Calculated properties

| crystal | space group | system | functional | result | lab value |
|---|---|---|---|---|---|
| tetragonal iron(II) sulfide | P4/nmm, No. 129 | +2% uniaxial strain parallel to [100] | HSE06+D3(BJ) | volume 14.7 Å³/atom | unstrained FeS (P4/nmm): volume 16.98 Å³/atom (diffraction) |
| orthorhombic Cu2BaSe2 | - | (001) in-plane biaxial strain of +1.5% | PBEsol | onset of strong absorption (10 per μm) 1.762 eV; reflectance at 589 nm 36.23 %; refractive index at 589 nm 3.855; extinction coefficient at 589 nm 0.780; refractive index at 193 nm 2.033; extinction coefficient at 193 nm 2.176 | - |
| tetragonal Pa2RaS5 | I4/mcm, No. 140 | - | HSE06 | calculated least direct gap 0.71 eV | - |
| hexagonal TiZr3Sb4 | P-6m2, No. 187 | ordering with P-6m2 symmetry, 50% of pairs unlike | r²SCAN | density 6.950 g/cm³; mean distance to the nearest neighbour 2.850 Å; lattice constant a 4.082 Å; lattice constant c 26.78 Å | - |
| monoclinic TaLaBa2O6 | P2_1/c, No. 14 | W replacing Ta | HSE06 | transition level above valence band (+1/0) 3.74 eV; transition level below conduction band (+1/0) 1.35 eV; transition level above valence band (0/-1) 4.28 eV; transition level below conduction band (0/-1) 0.81 eV; transition level above valence band (-1/-2) 4.70 eV; transition level below conduction band (-1/-2) 0.40 eV | - |
| orthorhombic Zn2PtCaSi | Imm2, No. 44 | - | r²SCAN | plasma frequency 5.74 eV; rms Fermi velocity 7.32 ×10⁵ m/s; resistivity times mean free path 11.2 ×10⁻¹⁶ Ω m²; lowest plasma frequency 5.35 eV; highest plasma frequency 6.29 eV; resistivity times mean free path along best axis 9.26 ×10⁻¹⁶ Ω m² | - |
| tetragonal Fe5Ta4Ti | P4/mmm, No. 123 | - | r²SCAN+SOC | spin magnetisation 0.33 T | - |
| tetragonal FeTi3As2 | P-4m2, No. 115 | - | r²SCAN | formation energy -0.81 eV/atom | - |